Simulation summary

## cubic Cs₂MgFe(CN)₆ (Fm-3m)
r2SCAN results
volume per atom: 17.5 Å³/atom

## WC-type MoP, biaxially strained by +4.5% in the (10-10) plane
PBEsol results
average DOS within approximately ±0.2 eV of the Fermi level: 0.421 states/eV per atom
average electron speed at the Fermi level: 5.896 10⁵ m/s
direction-averaged Drude plasma frequency: 5.314 eV
bulk resistivity × MFP, directional mean: 11.29 10⁻¹⁶ Ω m²
E_strained − E_unstrained: 78.78 meV atom⁻¹
avg. in-plane stress (+ = tension): 18.69 GPa

## CaNiOsSi2 (I-4m2)
r2SCAN+rVV10 results
width of the energy window where the principal components of Re ε differ in sign: 0.00 eV
C*_ab: 10
CIELAB lightness: 75
redness (a*): 1
color coordinate b*: 10
smallest eigenvalue of the plasma frequency tensor: 4.09 eV

## hexagonal InP (P6₃/mmc), (10-10) slab, thickness t = 13.4 Å
PBE results
average DOS within approximately ±0.2 eV of the Fermi level: 0.473 states/eV per atom

## Cd2SSe (P-4m2)
Stillinger-Weber (force field) results
volume per atom: 26.2 Å³/atom

## tetragonal Ta₂IrCu (I4/mmm)
r2SCAN results
average DOS within approximately ±0.2 eV of the Fermi level: 0.719 states/eV per atom
average electron speed at the Fermi level: 4.573 10⁵ m/s
Voigt–Reuss–Hill shear modulus: 70.07 GPa
Hill Young's modulus E_H: 191.6 GPa
C11: 272.7 GPa
C12: 235.6 GPa

## LaThPSe3 (P21/m)
r2SCAN+rVV10 results
theoretical density: 7.21 g/cm3
cohesive energy: 5.60 eV per atom
DOS at E_F: 0.005 per eV per atom

## C54 TiSi₂
PBE results
volume per atom: 14.2 Å³/atom
expt.: volume = 14.14 Å³/atom (diffraction)